Crystal	Space group	System	Method	Remark	Result	expt.
GeSi₂	P3̄m1	+1.5% equibiaxial strain in (0001)	HSE12	-	calculated E_g (direct) 1.785 eV	-
SbTeCl	C2/m	constrained to the SbSeCl lattice	HSE03	-	calculated E_g (direct) 1.213 eV	-
CS2	Pbcn	-	GLLB-SC	-	calculated E_g (direct) 4.872 eV	-
SnNiLuLi	F4̄3m	+2% equibiaxial strain in (001)	HSE06 hybrid DFT	-	calculated E_g (direct) 1.002 eV; total energy per atom referenced to zero strain 7.058 meV per atom; average in-plane stress (σ_xx + σ_yy)/2 (tensile > 0) 3.280 GPa	-
MgGa₂Se₄ (magnesium gallium selenide)	P4̄2m	-	DD-r2SCANH	-	calculated E_g (direct) 2.721 eV	MgGa2Se4 (defect chalcopyrite-like, tetragonal, I-4): band gap 2.96 eV (powder, 300 K, UV-Vis-NIR diffuse reflectance)
AgCs₂Br	P4/mmm	constrained to the Cs₂AgI lattice	rVV10	-	calculated E_g (direct) 1.702 eV	-
Cd₂SrRb₂O₄	C2/m	constrained to the Rb₂BaCd₂O₄ lattice	HSE06 hybrid DFT	-	calculated E_g (direct) 2.573 eV	-
Sr2YBiO2Te3	Cm	+2.4% biaxial strain in the (001) plane	HSE06 hybrid DFT	-	calculated E_g (direct) 2.569 eV; total energy per atom referenced to zero strain 5.943 meV per atom; average in-plane stress (σ_xx + σ_yy)/2 (tensile > 0) 1.393 GPa	-
Ag2Al2STe3	C2	at 1.5 GPa	HSE06 hybrid DFT	-	calculated E_g (direct) 2.206 eV	-
W₂N₃I₃	Pm	constrained to the U₂N₃I₃ lattice	HSEsol	-	calculated E_g (direct) 0.958 eV	-
RhBaO₆I	P312	under 10 GPa pressure	HSE06 hybrid DFT	doubtful: two programs disagree under PBEsol	calculated E_g (direct) 4.058 eV	-
Sn₂Pb₃MgTe₆	C2/m	under 2 GPa pressure	HSE06 hybrid DFT	-	calculated E_g (direct) 0.824 eV	-
Hf₃Y₄Si₃O₁₈	Cm	constrained to the Y₄Hf₃Ti₃O₁₈ lattice	r2SCAN meta-GGA	-	calculated E_g (direct) 4.095 eV	-
orthorhombic LaGaO3	Pnma	+2.4% shear strain between [100] and [010]	DD-PBE0	-	calculated E_g (direct) 5.957 eV	unstrained LaGaO3 (orthorhombic perovskite, Pnma): band gap 4.4 eV
RuO₄ (ruthenium tetroxide)	C2/c	under 3 GPa pressure	rVV10	-	calculated E_g (direct) 2.186 eV	-
SnS (tin monosulfide)	-	2D form	DFT-LDA	-	calculated E_g (direct) 1.266 eV	-